Simulation summary

r²SCAN+rVV10 run on amorphous Si92B8 oxide (remark: a learned potential made the glass; the cells have voids) finished: minimum thermal conductivity at 300 K (Cahill-Pohl model) = 1.0 W/(m K), Cahill-Pohl minimum thermal conductivity at high temperature = 1.2 W/(m K), speed of sound (longitudinal) = 5.87 km s⁻¹, transverse sound velocity = 3.42 km s⁻¹
DFT-r2SCAN run on Cs2PtPa3O12 [R-3m] finished: magnetization M = 0.00 μB per atom
HSE06 + spin-orbit coupling run on monoclinic Ag3InAs2O8 [C2/m], electron carriers finished: maximum S²σ/τ at 300 K = 2.3 ×10¹⁰ W/(m K² s), maximum S²σ/τ at 600 K = 6.5 ×10¹⁰ W/(m K² s), maximum S²σ/τ at 900 K = 12 ×10¹⁰ W/(m K² s)
DFT (LDA) run on B2 TiRu [Pm-3m], -4.5% uniaxial strain along [111], other dimensions held (remark: without LO-TO splitting) finished: highest optical phonon frequency at Γ = 283 cm-1
DFT-r2SCAN run on cubic Al2NiFe [Fm-3m] finished: average Bader volume of Fe = 17.9 Å^3, average Bader volume of Ni = 17.6 Å^3, average Bader volume of Al = 5.9 Å^3
DD-RSH-CAM with spin-orbit coupling run on tetragonal thallium indium diselenide, structure relaxed with r2SCAN+rVV10 finished: calculated energy gap = 1.01 eV [lab value: band gap 1.18 eV (300 K, optical absorption edge)]
r²SCAN with HSE06 band edges run on Sr2In2O5 [C2/m], Sr vacancy, in the growth that favours it most (remark: further charges may be stable) finished: ΔEf(q = +2) with the Fermi energy at the VBM = 2.41 eV, ΔEf(q = 0) with the Fermi energy at the VBM = 3.18 eV, ΔEf(q = -1) with the Fermi energy at the VBM = 3.59 eV, ΔEf(q = -2) with the Fermi energy at the VBM = 4.85 eV
DFT-r2SCAN run on rhombohedral B6O (boron suboxide) [R-3m] finished: me* (∥ ab) = 0.37 m₀, electron effective mass along c = 0.28 m₀